Calculated properties

1. Ti2VCN2 (space group I4/mmm): PBEsol+DMFT coefficient of the T-linear term in the electronic heat capacity 7.692 mJ/(mol K²)
2. HfZr6Zn (space group Pm-3): r2SCAN energy above the hull (EAH) 117 meV/atom, crystal binding energy relative to isolated atoms 5.22 eV per atom, density of states at the Fermi level 1.37 per eV per atom, bare Sommerfeld coefficient 25.92 mJ/(mol K²), calculated density 7.51 g/cc, spin-orbit-corrected formation energy per atom 0.022 eV per atom
3. cubic Laves phase YCo2: PBEsol+DMFT coefficient of the T-linear term in the electronic heat capacity 11.787 mJ/(mol K²); vs experiment: Sommerfeld coefficient = 36.3 mJ/(mol K²)
4. Cu2SiSe2S (space group Cmc21): r2SCAN phonon contribution to the entropy (T = 50 K) 23.4 J/(mol K), phonon contribution to the entropy (T = 100 K) 67.8 J/(mol K), phonon contribution to the entropy (T = 200 K) 141.6 J/(mol K), phonon contribution to the entropy (T = 298 K) 193.8 J/(mol K), phonon contribution to the entropy (T = 600 K) 292.8 J/(mol K), phonon contribution to the entropy (T = 1000 K) 368.4 J/(mol K)